Pt<sub>5</sub>Cd<sub>3</sub> (Cmmm) by r²SCAN -> atomic volume 17 Å3/atom
Cu<sub>5</sub>Al (C2/m) by r²SCAN -> atomic volume 12 Å3/atom
C<sub>7</sub>H<sub>9</sub>NO<sub>2</sub>S (P1), biaxial ε<sub>∥</sub> = -0.75%, (100) plane by rVV10 (remark: doubtful: the cell isn't fully relaxed) -> atomic volume 9 Å3/atom; vs experimental value: unstrained C7H9NO2S (P1): volume 10.14 Å³/atom (295 K, diffraction)
K<sub>2</sub>NaUBr<sub>8</sub> (P2/m) by r²SCAN+U -> atomic volume 40 Å3/atom
TiTa2C (Cmmm) by PBEsol -> atomic volume 15 Å3/atom
Ta<sub>5</sub>W<sub>4</sub>Ir (P4/mmm) by r²SCAN -> atomic volume 17 Å3/atom
ordered CdS<sub>0.4</sub>Te<sub>0.6</sub> (I-4m2) by Stillinger-Weber (force field) -> atomic volume 30 Å3/atom
GeSbSe<sub>3</sub> (R-3) by optPBE-vdW -> atomic volume 28 Å3/atom
Ta<sub>2</sub>MoB<sub>2</sub> (P4/mbm) by r²SCAN -> atomic volume 12 Å3/atom
ilmenite-type ZnSnO3 (R-3), -3% biaxial strain in the (0001) plane by rigid-ion Morse (force field) -> atomic volume 11 Å3/atom
Sr<sub>6</sub>Ag<sub>2</sub>NS (P2<sub>1</sub>/c) by r²SCAN+rVV10 -> atomic volume 31 Å3/atom
Fe<sub>4</sub>PtPd (F-43m), +2% uniaxial strain parallel to [001] by MACE-MPA-0 (machine-learned potential) -> atomic volume 13 Å3/atom
Rb2US2Cl4 (C2/m, No. 12) by r²SCAN+rVV10 -> atomic volume 29 Å3/atom
Ti<sub>4</sub>SnSe<sub>8</sub> (R-3m) by r²SCAN+rVV10 -> atomic volume 24 Å3/atom
YCu5Sb (P4/mmm) by PBEsol -> atomic volume 17 Å3/atom
Sc<sub>6</sub>In<sub>2</sub>N (Fm-3m) by PBEsol -> atomic volume 20 Å3/atom